Simulation summary

[DFT-HSE06] alpha-quartz silica, (Al(Si)–N(O)) defect complex (remark: the host may rearrange around Al_Si–N_O(+2); shallow levels aren't counted): highest thermodynamically stable charge state = 2 e
[MS-B86bl] β-tungsten monoboride (space group Cmcm, No. 63): volume per atom = 10.3 Å^3/atom; vs measured: WB (I41/amd): volume = 10.27 Å³/atom (diffraction)
[DFT-r2SCAN] Ba2Pd6GaGe (barium palladium gallium germanide) (space group C2/m, No. 12): optical dielectric constant (real part, 633 nm) = 3.4, imaginary part of the dielectric function at 633 nm = 17
[r²SCAN+rVV10] Sr3SiO (space group Pnma, No. 62), calculated at 300 K: third- to second-order force ratio F_3/F_2 in percent at classical thermal displacements = 16, percentage contribution of four-phonon processes to the scattering of heat-carrying phonons = 14, percentage of κ_lat carried by phonon coherences = 12
[r²SCAN+rVV10] ZnBaOTe (space group P3m1, No. 156): magnitude of C_Q(Zn) = 22.0 MHz, highest-frequency Zn NQR line = 6.59 MHz, V_zz at the O nucleus = 6.50 ×10²¹ V/m², O quadrupolar asymmetry parameter η_Q = 0.00, magnitude of C_Q(O) = 4.03 MHz, highest-frequency O NQR line = 1.21 MHz
[r²SCAN+rVV10 shifted to the HSE06 gap] Rb3Bi3SnS8 (rubidium bismuth tin sulfide) (space group R-3m, No. 166): long-wavelength refractive index = 2.57, optical permittivity ε_opt = 6.60, index of refraction n for 589 nm light = 2.80, Δn (long-wavelength limit) = 0.252, birefringence at 589 nm = 0.360, photon energy at which the direct absorption coefficient reaches 1 μm⁻¹ = 2.53 eV
[r²SCAN with spin–orbit coupling] Ca3PdSb2 (space group Pnma): magnitude of the valence-band spin splitting = 0.00 meV, valence-band spin-splitting constant = 0.00 eV Å, SOC-induced conduction-band spin splitting = 0.00 meV, conduction-band spin-splitting coefficient α = 0.00 eV Å
[DFT-r2SCAN] InGaB2N4 (space group Amm2): lowest optical-branch frequency at the BZ center (negative for an imaginary mode) = 123.0 1/cm
[r²SCAN with HSE06 band edges] bismuth metasilicate (space group Cmc2_1, No. 36), Sm(Bi) center (remark: further charges may be stable; 4f levels left out): (2+/0) thermodynamic transition level above the valence band edge = 0.57 eV, (2+/0) thermodynamic transition level below the conduction band edge = 3.45 eV
[r²SCAN+rVV10] RbGdCdTe3 (rubidium gadolinium cadmium telluride) (space group Cmcm, No. 63): electron density-of-states effective mass = 25 m_0, electron effective density of states (Nc) at 300 K = 3.2e+21 cm^-3, energy separation to the next conduction band of the same spin = 0.00 eV, effective mass of holes = 0.55 m_0, density of states effective mass of holes = 0.81 m_0, effective density of states in the valence band at 300 K = 1.8e+19 cm^-3
[rVV10] NbVS3Te (space group P3m1): volume per atom = 20.9 Å^3/atom
[GLLB-SC] Sr2TeSe2 (space group I4/mmm): effective mass of electrons = 0.32 m_0
[r²SCAN with spin–orbit coupling] Ba3In2P4 (barium indium phosphide) (space group C2/c, No. 15), holes: maximum S²σ/τ at 300 K = 3.9 ×10¹⁰ W/(m K² s), maximum S²σ/τ at 600 K = 11 ×10¹⁰ W/(m K² s), maximum S²σ/τ at 900 K = 19 ×10¹⁰ W/(m K² s)
[r²SCAN+rVV10] CsNBr (space group P-3m1, No. 164): V_zz at the Cs nucleus = -1.92 ×10²¹ V/m², Cs quadrupolar asymmetry parameter η_Q = 0.00, magnitude of C_Q(Cs) = 0.160 MHz, highest-frequency Cs NQR line = 0.034 MHz, V_zz at the N nucleus = -11.4 ×10²¹ V/m², N quadrupolar asymmetry parameter η_Q = 0.00
[AM05] AlBaP2O8 (space group P-3m1, No. 164), Te(P) center, 25% Te-doped: density of electronic states g(E) within roughly 0.4 eV on either side of the Fermi level = 0.392 states/eV per atom
[r²SCAN+U+rVV10] RbFeBr3 (rubidium iron bromide) (space group P-1, No. 2): ΔE_hull = 40 meV per atom, density ρ = 3.94 g/cm^3